r2SCAN+rVV10 gives orthorhombic NaCa2LaS4 (Cmmm, No. 65) a computed direct band gap of 2.74 eV. DFT-PBE predicts that trigonal GaIn2P3 (P3m1, No. 156) has a volume of 25 Å3/atom. When BaSn (Cmcm) is measured, the volume is 38.53 Å³/atom (diffraction). DFT-PBE predicts that orthorhombic BaSn (P2_12_12_1, No. 19) has a volume of 39 Å3/atom. DFT-PBEsol gives Na4CuF5 (R-3m) a computed direct band gap of 2.79 eV. DFT-PBEsol gives half-Heusler MgPtSn (wavelength: 633, thickness: 10) an average C_abs/V of a small sphere in water (λ = 400–700 nm) of 35.5 μm² per μm³, an average C_abs/V of a small sphere in water (λ = 700–1350 nm) of 2.2 μm² per μm³ and a mean imaginary relative permittivity ε″ due to interband transitions in the 800–2500 nm range of 22.1. r2SCAN+rVV10 predicts that hexagonal Ca2Zn2I (P6_3/mmc, No. 194) has a volume of 27 Å3/atom. When CaF2 (Fm-3m) is measured, a = 5.464 Å (cubic) and the density is 3.18 g/cm³ (CaF2 type). DFT-PBEsol gives α-calcium fluoride a cell parameter a of 5.426 Å, a theoretical density of 3.245 g cm⁻³ and a mean nearest-neighbour distance of 2.350 Å. r2SCAN+rVV10 predicts that tetragonal LaNiBi (P4/nmm, No. 129) has an E_f of -0.7 eV per atom. Experimentally, LiSiBO4 (I-4) has a volume of 9.29 Å³/atom (diffraction). DFT (r2SCAN) predicts that LiSiBO4 (Pc) has a volume of 9 Å3/atom. r2SCAN+U predicts that TlMoF8 (I-4m2) (remark: the magnetic order is undecided) has a highest magnetic moment on any atom of 0.59 μ_B, a spontaneous magnetization of 0.09 T and an energy gain of the FM state over the most stable alternative spin configuration of -0.3 meV per magnetic atom. DFT-PBEsol predicts that monoclinic ScAlS2Se (P2/m, No. 10) (remark: doubtful) has a N(E) within ~0.2 eV of EF of 0.071 states/eV per atom. DFT (LDA) predicts that trigonal Sc2Ge2Te5 (P-3m1, No. 164) (-3% (0001) biaxial strain) has a lowest zone-center optical phonon frequency (negative if imaginary) of 39.79 1/cm. PET-OMAD-S (machine-learned potential) predicts that trigonal ordered In0.75Al0.25P (P3m1, No. 156) has a volume of 24 Å3/atom. DFT-PBEsol predicts that cubic TaWNbRu (F-43m, No. 216) has a lowest zone-center optical phonon frequency (negative if imaginary) of 148.6 1/cm, an electron-phonon coupling parameter of 0.422 and an electronic mean free path ℓ at 300 K of 13.63 nm. an optimally tuned hybrid (PBE-based, with a spin-orbit correction) gives cubic K3TlI4 (Pm-3m, No. 221) an offset of the lowest direct gap above the band gap, calculated with the optimally tuned hybrid of 0.00 eV. DFT (r2SCAN) gives CoFe2VO6 (R3) a magnetization M of 0.2 μB per atom.